orthorhombic AgYb (space group Pnma) by r²SCAN -> resistivity times mean free path along worst axis 22.0 ×10⁻¹⁶ Ω m²
rhombohedral Br6CdRb2Sn (space group R-3) by r2SCAN+rVV10 -> mean Bader charge (Rb) 0.87 e, mean Bader charge (Cd) 1.08 e, mean Bader charge (Sn) 1.22 e, mean Bader charge (Br) -0.67 e
triclinic Cu2Fe3O24P6V (space group P1) by r2SCAN+U -> other spins edge below the valence band top 0.08 eV, other spins edge above the conduction band bottom 0.08 eV
C10H8 (space group P21/c), at 1.5 GPa by r2SCAN+rVV10 -> volume 8 Å³ per atom; vs expt.: C10H8 (P21/c) at ambient pressure: volume = 10.22 Å³/atom (173 K, diffraction)
monoclinic Ca5P8 (space group C2/m) by r2SCAN + SOC -> undoped Seebeck coefficient (best conducting, 900 K) -412 μV/K, undoped Seebeck coefficient (second, 900 K) -250 μV/K, undoped Seebeck coefficient (third, 900 K) -254 μV/K
rock-salt ZnO (space group Fm-3m) by LDA+U -> Poisson's ratio (Hill average) 0.312, longitudinal speed of sound in a polycrystal 6.491 km/s, transverse speed of sound in a polycrystal 3.391 km/s, elastic Debye temperature 556.0 K; vs expt.: ZnO (P63mc): transverse speed of sound = 2.84 km/s (293 K); ZnO (hexagonal, P63mc): Poisson's ratio = 0.358 (polycrystal, 293 K); ZnO (hexagonal, point group 6mm, P63mc): longitudinal speed of sound = 6400 m/s (single crystal, extensional mode); ZnO (wurtzite, P63mc): Debye temperature = 416 K (calorimetric, low-temperature limit)
monoclinic CoNi2Sn4 (space group C2/m), 119Sn Mössbauer parameters by r²SCAN -> mean isomer shift against CaSnO3 or SnO2 1.94 mm/s
tetragonal IrPtSi2Y (space group P4/nmm), (100) surface, thickness t = 8.2 Å by r²SCAN -> work function 4.4 eV